DFT results

- LaV₃O₉ (P2₁/m, no. 11): r²SCAN atomic volume 13.3 Å³/atom
- PbFI (P4/nmm): PBE atomic volume 29.7 Å³/atom [measured: volume 26.33 Å³/atom (293 K, diffraction)]
- TiGe₂O₆ (P4₂/mnm, no. 136): r²SCAN atomic volume 9.7 Å³/atom
- rocksalt NaF (Fm3̄m, no. 225): PBE atomic volume 12.9 Å³/atom [measured: volume 12.44 Å³/atom (303 K, diffraction)]
- HfTaC₂ (P4/mmm, no. 123): revPBE atomic volume 11.9 Å³/atom
- Ca₂PI (R3̄m, no. 166): LDA atomic volume 27.8 Å³/atom [measured: volume 29.75 Å³/atom (diffraction)]
- orthorhombic perovskite GdRhO₃: r²SCAN atomic volume 11.7 Å³/atom
- CaCuO2 (P4/mmm), at 5 GPa: PBEsol atomic volume 11.1 Å³/atom
- Pb₄S₂SeTe (P2/m, no. 10), biaxially strained by -1.5% in the (001) plane: PET-MAD-S 1.6 (machine-learned potential) atomic volume 29.1 Å³/atom
- Rb₅Nb₄VO₁₅ (Pm, no. 6): r2SCAN+rVV10 atomic volume 15.3 Å³/atom
- Lu₆NiIn₂ (Immm, no. 71), non-spin-polarized: r²SCAN atomic volume 25.4 Å³/atom
- KZnAs (P6₃/mmc, no. 194), +1% strain applied along the [0001] axis: PET-OMat-S (machine-learned potential) atomic volume 27.7 Å³/atom [measured: unstrained KZnAs (P63/mmc): volume 26.43 Å³/atom (diffraction)]